Compound	Theory	Debye characteristic temperature [K]	measured
Th3P4-type La3Te4	r2SCANh	180	Debye temperature 205 K (calorimetric, low-temperature heat capacity)